Calculated properties

ZrFe4Si2 (space group Pnnm) by r²SCAN -> entropy of lattice vibrations at 50 K 8.4 J/(mol K), entropy of lattice vibrations at 100 K 41.3 J/(mol K), entropy of lattice vibrations at 200 K 116.2 J/(mol K), entropy of lattice vibrations at 298 K 174.3 J/(mol K), entropy of lattice vibrations at 600 K 288.4 J/(mol K), entropy of lattice vibrations at 1000 K 375.2 J/(mol K)
Ba5Sm8Mn4O21 (space group I4/m) by r2SCAN+U -> entropy of lattice vibrations at 50 K 91 J/(mol K), entropy of lattice vibrations at 100 K 296 J/(mol K), entropy of lattice vibrations at 200 K 688 J/(mol K), entropy of lattice vibrations at 298 K 992 J/(mol K), entropy of lattice vibrations at 600 K 1600 J/(mol K), entropy of lattice vibrations at 1000 K 2071 J/(mol K)
La4NiCo3O12 (space group P-1) by r2SCAN+U -> entropy of lattice vibrations at 50 K 26 J/(mol K), entropy of lattice vibrations at 100 K 104 J/(mol K), entropy of lattice vibrations at 200 K 276 J/(mol K), entropy of lattice vibrations at 298 K 422 J/(mol K), entropy of lattice vibrations at 600 K 732 J/(mol K), entropy of lattice vibrations at 1000 K 976 J/(mol K)
Th3N4 (space group R-3m) by r²SCAN -> entropy of lattice vibrations at 50 K 21.7 J/(mol K), entropy of lattice vibrations at 100 K 62.3 J/(mol K), entropy of lattice vibrations at 200 K 133.0 J/(mol K), entropy of lattice vibrations at 298 K 187.6 J/(mol K), entropy of lattice vibrations at 600 K 298.2 J/(mol K), entropy of lattice vibrations at 1000 K 385.0 J/(mol K); vs experiment: standard entropy 182.8 J/(mol K) (hexagonal, 298 K)
NaMgCl3 (space group R-3) by r²SCAN -> entropy of lattice vibrations at 50 K 15.5 J/(mol K), entropy of lattice vibrations at 100 K 53.5 J/(mol K), entropy of lattice vibrations at 200 K 118.5 J/(mol K), entropy of lattice vibrations at 298 K 163.5 J/(mol K), entropy of lattice vibrations at 600 K 247.5 J/(mol K), entropy of lattice vibrations at 1000 K 310.5 J/(mol K)
delafossite CuScO2 (space group R-3m) by r²SCAN -> entropy of lattice vibrations at 50 K 8.4 J/(mol K), entropy of lattice vibrations at 100 K 25.2 J/(mol K), entropy of lattice vibrations at 200 K 58.4 J/(mol K), entropy of lattice vibrations at 298 K 86.8 J/(mol K), entropy of lattice vibrations at 600 K 147.6 J/(mol K), entropy of lattice vibrations at 1000 K 196.4 J/(mol K)
Ba5(BO3)3(CN) (space group C2221) by r²SCAN -> entropy of lattice vibrations at 50 K 57 J/(mol K), entropy of lattice vibrations at 100 K 165 J/(mol K), entropy of lattice vibrations at 200 K 344 J/(mol K), entropy of lattice vibrations at 298 K 473 J/(mol K), entropy of lattice vibrations at 600 K 741 J/(mol K), entropy of lattice vibrations at 1000 K 963 J/(mol K)
GdTe (space group Fm-3m) by r2SCAN+rVV10 -> entropy of lattice vibrations at 50 K 17.8 J/(mol K), entropy of lattice vibrations at 100 K 41.8 J/(mol K), entropy of lattice vibrations at 200 K 73.0 J/(mol K), entropy of lattice vibrations at 298 K 92.2 J/(mol K), entropy of lattice vibrations at 600 K 126.6 J/(mol K), entropy of lattice vibrations at 1000 K 152.0 J/(mol K)
BaDy2O4 (space group Pnma) by r²SCAN -> entropy of lattice vibrations at 50 K 15.4 J/(mol K), entropy of lattice vibrations at 100 K 52.5 J/(mol K), entropy of lattice vibrations at 200 K 123.2 J/(mol K), entropy of lattice vibrations at 298 K 178.5 J/(mol K), entropy of lattice vibrations at 600 K 289.8 J/(mol K), entropy of lattice vibrations at 1000 K 376.6 J/(mol K)
ZnO (space group P63mc) by r²SCAN -> entropy of lattice vibrations at 50 K 3.6 J/(mol K), entropy of lattice vibrations at 100 K 12.4 J/(mol K), entropy of lattice vibrations at 200 K 29.6 J/(mol K), entropy of lattice vibrations at 298 K 44.2 J/(mol K), entropy of lattice vibrations at 600 K 75.0 J/(mol K), entropy of lattice vibrations at 1000 K 99.4 J/(mol K); vs experiment: ZnO (zincite, P63mc): standard entropy 43.9 J/(mol K) (298 K)
Pd5Cu5B2 (space group F-43m) by r²SCAN -> entropy of lattice vibrations at 50 K 36 J/(mol K), entropy of lattice vibrations at 100 K 127 J/(mol K), entropy of lattice vibrations at 200 K 277 J/(mol K), entropy of lattice vibrations at 298 K 382 J/(mol K), entropy of lattice vibrations at 600 K 581 J/(mol K), entropy of lattice vibrations at 1000 K 731 J/(mol K)
RbTlMgF4 (space group I4mm) by r²SCAN -> entropy of lattice vibrations at 50 K 33.6 J/(mol K), entropy of lattice vibrations at 100 K 84.0 J/(mol K), entropy of lattice vibrations at 200 K 167.3 J/(mol K), entropy of lattice vibrations at 298 K 226.8 J/(mol K), entropy of lattice vibrations at 600 K 342.3 J/(mol K), entropy of lattice vibrations at 1000 K 429.8 J/(mol K)
LaZnSbS (space group R-3m) by r2SCAN+rVV10 -> entropy of lattice vibrations at 50 K 23.2 J/(mol K), entropy of lattice vibrations at 100 K 62.4 J/(mol K), entropy of lattice vibrations at 200 K 119.2 J/(mol K), entropy of lattice vibrations at 298 K 156.4 J/(mol K), entropy of lattice vibrations at 600 K 224.4 J/(mol K), entropy of lattice vibrations at 1000 K 274.8 J/(mol K)
K2ZnO2 (space group Ibam) by r²SCAN -> entropy of lattice vibrations at 50 K 16.5 J/(mol K), entropy of lattice vibrations at 100 K 49.5 J/(mol K), entropy of lattice vibrations at 200 K 107.0 J/(mol K), entropy of lattice vibrations at 298 K 149.5 J/(mol K), entropy of lattice vibrations at 600 K 231.0 J/(mol K), entropy of lattice vibrations at 1000 K 293.5 J/(mol K)
YBiO3 (space group R-3) by r²SCAN -> entropy of lattice vibrations at 50 K 13.0 J/(mol K), entropy of lattice vibrations at 100 K 38.5 J/(mol K), entropy of lattice vibrations at 200 K 88.5 J/(mol K), entropy of lattice vibrations at 298 K 127.5 J/(mol K), entropy of lattice vibrations at 600 K 207.0 J/(mol K), entropy of lattice vibrations at 1000 K 269.0 J/(mol K)
beta-LiFePO4 by r2SCAN+U -> entropy of lattice vibrations at 50 K 4.2 J/(mol K), entropy of lattice vibrations at 100 K 22.4 J/(mol K), entropy of lattice vibrations at 200 K 69.3 J/(mol K), entropy of lattice vibrations at 298 K 110.6 J/(mol K), entropy of lattice vibrations at 600 K 207.2 J/(mol K), entropy of lattice vibrations at 1000 K 289.1 J/(mol K); vs experiment: LiFePO4 (Pnma): standard entropy 131 J/(mol K) (powder, 298.15 K, integration of heat capacity measured from 2 K)
ErTi2Ga4 (space group I4/mmm) by r²SCAN -> entropy of lattice vibrations at 50 K 25.2 J/(mol K), entropy of lattice vibrations at 100 K 81.9 J/(mol K), entropy of lattice vibrations at 200 K 176.4 J/(mol K), entropy of lattice vibrations at 298 K 240.8 J/(mol K), entropy of lattice vibrations at 600 K 359.1 J/(mol K), entropy of lattice vibrations at 1000 K 447.3 J/(mol K)
VMoF6 (space group R-3) by r2SCAN+U -> entropy of lattice vibrations at 50 K 12.0 J/(mol K), entropy of lattice vibrations at 100 K 45.6 J/(mol K), entropy of lattice vibrations at 200 K 119.2 J/(mol K), entropy of lattice vibrations at 298 K 179.2 J/(mol K), entropy of lattice vibrations at 600 K 304.0 J/(mol K), entropy of lattice vibrations at 1000 K 403.2 J/(mol K)
Ag3Cr(NH3)6(CN)6·2H2O (space group P-1) by r2SCAN+rVV10 -> entropy of lattice vibrations at 50 K 106 J/(mol K), entropy of lattice vibrations at 100 K 262 J/(mol K), entropy of lattice vibrations at 200 K 547 J/(mol K), entropy of lattice vibrations at 298 K 773 J/(mol K), entropy of lattice vibrations at 600 K 1251 J/(mol K), entropy of lattice vibrations at 1000 K 1679 J/(mol K)
SrCoOSe (space group P63mc) by r²SCAN -> entropy of lattice vibrations at 50 K 13.2 J/(mol K), entropy of lattice vibrations at 100 K 41.6 J/(mol K), entropy of lattice vibrations at 200 K 89.6 J/(mol K), entropy of lattice vibrations at 298 K 123.6 J/(mol K), entropy of lattice vibrations at 600 K 189.6 J/(mol K), entropy of lattice vibrations at 1000 K 239.6 J/(mol K)
V3N2 (space group R-3c) by r²SCAN -> entropy of lattice vibrations at 50 K 1.5 J/(mol K), entropy of lattice vibrations at 100 K 12.5 J/(mol K), entropy of lattice vibrations at 200 K 46.5 J/(mol K), entropy of lattice vibrations at 298 K 79.0 J/(mol K), entropy of lattice vibrations at 600 K 152.5 J/(mol K), entropy of lattice vibrations at 1000 K 212.5 J/(mol K)
La2Ni2In (space group P4/mbm) by r²SCAN -> entropy of lattice vibrations at 50 K 44.0 J/(mol K), entropy of lattice vibrations at 100 K 108.0 J/(mol K), entropy of lattice vibrations at 200 K 187.5 J/(mol K), entropy of lattice vibrations at 298 K 236.0 J/(mol K), entropy of lattice vibrations at 600 K 322.5 J/(mol K), entropy of lattice vibrations at 1000 K 386.0 J/(mol K)
K2Sn2Si2O7 (space group P-3m1) by r²SCAN -> entropy of lattice vibrations at 50 K 27 J/(mol K), entropy of lattice vibrations at 100 K 90 J/(mol K), entropy of lattice vibrations at 200 K 200 J/(mol K), entropy of lattice vibrations at 298 K 289 J/(mol K), entropy of lattice vibrations at 600 K 476 J/(mol K), entropy of lattice vibrations at 1000 K 630 J/(mol K)
NaCeSe2 (space group R-3m) by r2SCAN+rVV10 -> entropy of lattice vibrations at 50 K 19.2 J/(mol K), entropy of lattice vibrations at 100 K 60.4 J/(mol K), entropy of lattice vibrations at 200 K 120.0 J/(mol K), entropy of lattice vibrations at 298 K 157.6 J/(mol K), entropy of lattice vibrations at 600 K 226.4 J/(mol K), entropy of lattice vibrations at 1000 K 277.2 J/(mol K)
tavorite LiFe(SO4)F (space group P-1) by r2SCAN+U -> entropy of lattice vibrations at 50 K 11.2 J/(mol K), entropy of lattice vibrations at 100 K 39.2 J/(mol K), entropy of lattice vibrations at 200 K 98.4 J/(mol K), entropy of lattice vibrations at 298 K 148.8 J/(mol K), entropy of lattice vibrations at 600 K 259.2 J/(mol K), entropy of lattice vibrations at 1000 K 353.6 J/(mol K)
Sr3HoRhO6 (space group R-3c) by r²SCAN -> entropy of lattice vibrations at 50 K 16 J/(mol K), entropy of lattice vibrations at 100 K 66 J/(mol K), entropy of lattice vibrations at 200 K 170 J/(mol K), entropy of lattice vibrations at 298 K 254 J/(mol K), entropy of lattice vibrations at 600 K 427 J/(mol K), entropy of lattice vibrations at 1000 K 563 J/(mol K)
Rb2CuBr2Cl2 (space group Cmce) by r2SCAN+rVV10 -> entropy of lattice vibrations at 50 K 58.1 J/(mol K), entropy of lattice vibrations at 100 K 137.9 J/(mol K), entropy of lattice vibrations at 200 K 243.6 J/(mol K), entropy of lattice vibrations at 298 K 310.1 J/(mol K), entropy of lattice vibrations at 600 K 429.8 J/(mol K), entropy of lattice vibrations at 1000 K 518.7 J/(mol K)
Ba3Sb2S7 (space group C2/c) by r2SCAN+rVV10 -> entropy of lattice vibrations at 50 K 65 J/(mol K), entropy of lattice vibrations at 100 K 169 J/(mol K), entropy of lattice vibrations at 200 K 330 J/(mol K), entropy of lattice vibrations at 298 K 438 J/(mol K), entropy of lattice vibrations at 600 K 640 J/(mol K), entropy of lattice vibrations at 1000 K 791 J/(mol K)
BiSb3Te6 (space group Cm) by r2SCAN+rVV10 -> entropy of lattice vibrations at 50 K 105 J/(mol K), entropy of lattice vibrations at 100 K 236 J/(mol K), entropy of lattice vibrations at 200 K 396 J/(mol K), entropy of lattice vibrations at 298 K 493 J/(mol K), entropy of lattice vibrations at 600 K 666 J/(mol K), entropy of lattice vibrations at 1000 K 793 J/(mol K)
NiAsO4 (space group I41md) by r2SCAN+U -> entropy of lattice vibrations at 50 K 2.4 J/(mol K), entropy of lattice vibrations at 100 K 14.4 J/(mol K), entropy of lattice vibrations at 200 K 51.0 J/(mol K), entropy of lattice vibrations at 298 K 87.6 J/(mol K), entropy of lattice vibrations at 600 K 173.4 J/(mol K), entropy of lattice vibrations at 1000 K 244.8 J/(mol K)
Hf2Te (space group C2/m) by r²SCAN -> entropy of lattice vibrations at 50 K 17.1 J/(mol K), entropy of lattice vibrations at 100 K 49.8 J/(mol K), entropy of lattice vibrations at 200 K 95.1 J/(mol K), entropy of lattice vibrations at 298 K 123.9 J/(mol K), entropy of lattice vibrations at 600 K 175.2 J/(mol K), entropy of lattice vibrations at 1000 K 213.3 J/(mol K)
calcite-type GaBO3 (space group R-3c) by r²SCAN -> entropy of lattice vibrations at 50 K 1.5 J/(mol K), entropy of lattice vibrations at 100 K 9.5 J/(mol K), entropy of lattice vibrations at 200 K 35.5 J/(mol K), entropy of lattice vibrations at 298 K 61.5 J/(mol K), entropy of lattice vibrations at 600 K 125.0 J/(mol K), entropy of lattice vibrations at 1000 K 181.5 J/(mol K)